Calculated properties

Crystal  Symmetry  System  Method  Remark  Result  experiment
orthorhombic CsPrCdTe3  No. 63  -  r²SCAN+rVV10  -  rigidity modulus 13 GPa; elastic modulus (E) 31 GPa  -
hexagonal Ta2NbN3  No. 187  -  r²SCAN+rVV10  -  electronic DOS in a window of about ±0.2 eV centered on the Fermi energy 0.038 states/eV per atom  -
tetragonal URhPtAlSi  No. 129  -  r²SCAN  -  magnetic moment 0.00 μB per atom  -
zincblende ZnS  -  at 5 GPa  GW (G0W0@PBE)  -  calculated E_gap 3.66 eV  ZnS (zincblende, F-43m) at ambient pressure: band gap = 3.54 eV (300 K, direct)
orthorhombic ZnAs2  No. 33  -  HSE06  -  calculated E_gap 1.68 eV  ZnAs2 (monoclinic, P21/c): band gap = 1.05 eV (exciton optical spectroscopy)
trigonal InGaN2  No. 156  -  PET-OMat-S (machine-learned potential)  -  V/N 13.9 A^3/atom  -
tetragonal VZn3  No. 123  -  r²SCAN  -  mass density 7.38 g/cc; cohesive energy of the solid 2.38 eV per atom; D(EF) 0.40 per eV per atom  -
monoclinic Mn3FeSnSb3  No. 15  -  r²SCAN  -  highest magnetic moment on any atom 3.84 Bohr magnetons; magnetic polarization J 0.94 T; magnitude of the spin polarisation P at the Fermi energy 9 %; magnetic energy difference ΔE = E_other − EFM (lowest-energy other order) 44 meV per magnetic atom  -
rhombohedral Ni2RhTiO6  No. 146  -  r²SCAN  -  magnetic moment 0.30 μB per atom  -
tetragonal KOCN  No. 99  -  r²SCAN  -  mass density 2.01 g/cc; cohesive energy of the solid 5.09 eV per atom  -
cubic Ba2AlTaO6  No. 225  -  r²SCAN  doubtful  harmonic average of the effective mass of holes over crystal directions 1.229 m₀  -
Al2SiCN2  R3m  -  r²SCAN  -  mass density 3.25 g/cc; energy relative to the most stable decomposition products 35 meV atom⁻¹; cohesive energy of the solid 6.00 eV per atom  -
Ra2LuNbO6  Fm-3m  -  r²SCAN  -  electronic dielectric constant 4.58; lowest optical phonon frequency at Γ 90 1/cm; highest Γ-point phonon frequency including LO–TO splitting 771 1/cm  -
PBr2Cl  P212121  -  r²SCAN+D4  -  mass density 3.01 g/cc; energy relative to the most stable decomposition products 5 meV atom⁻¹  -
tetragonal AgBTe2  No. 122  -  r²SCAN+rVV10  -  static dielectric constant ε0 11.3  -
tetragonal TbSc4S5  No. 87  -  PBEsol  -  formation energy -2.01 eV per atom  -
orthorhombic Sc3MgNi2B4  No. 47  -  PBE  -  magnetic moment 0.00 μB per atom  -
cubic Na3CrF6  No. 225  -  r²SCAN+U  -  calculated E_gap 4.21 eV  -
hexagonal Zr6RuAs2  No. 189  -  r²SCAN  -  V/N 19.9 A^3/atom  -
orthorhombic W3NiB3H  No. 63  -  r²SCAN  -  rigidity modulus 148 GPa; elastic modulus (E) 385 GPa  -
tetragonal CsTi2OTe2  No. 123  double counting: fixed, kelvin: 600  PBEsol+DMFT at 600 K with a fixed double counting  -  magnetic-ion character at the poorer band edge in DMFT, set to 0 if gapless or if a wide band determines the gap 0.0 %  -
trigonal Ti2PtAl  No. 156  on the lattice of Ti2CuAl  PBEsol  -  ρ × λ parallel to the c axis 48.37 10⁻¹⁶ Ω m²  -
tetragonal UFe4Al8  No. 139  -  r²SCAN  -  magnetic moment 0.16 μB per atom  -
BaRhSF  P4/nmm  no spin  PBE  -  mass density 5.98 g/cc; cohesive energy of the solid 4.87 eV per atom; D(EF) 0.67 per eV per atom  -
tetragonal K2CdF4  No. 139  temperature: 300  PET-OMAD, anharmonic (SCPH), at 300 K (on a structure that the potential relaxed and DFT didn't)  -  MLIP-based SCPH volume V at T = 300 K 18.59 A^3/atom  -
sphalerite ZnSe  -  -  PET-OMat-S (machine-learned potential)  -  lattice thermal conductivity (κxx + κyy + κzz)/3 at 300 K 15.86 W/mK; average lattice thermal conductivity of the isotopically pure crystal at 300 K 16.70 W/mK  thermal conductivity = 19 W/(m K) (sphalerite)
orthorhombic KMoF4  No. 71  -  r²SCAN  -  calculated minimum direct energy gap 2.58 eV  -
trigonal HgSnI2  No. 164  -  r²SCAN+rVV10  -  V/N 47.4 A^3/atom  -
orthorhombic Sc2Co2Ga  No. 71  -  r²SCAN  -  V/N 15.7 A^3/atom  -
cubic AlP3N4  No. 215  -  PBEsol  -  mass density 3.248 g/cc; avg. NN distance rNN 1.927 Å; cell parameter a 4.481 Å; mean distance between the phosphorus site and the 4 closest atoms 1.912 Å  -
cubic ThPa3  No. 221  -  PBE  -  V/N 26.7 A^3/atom  -
rhombohedral Hg2PBr(11-20) surface  No. 160  6.5 Å film  PET-OMat-S (machine-learned potential)  -  γ_surf 0.04 J/m²  -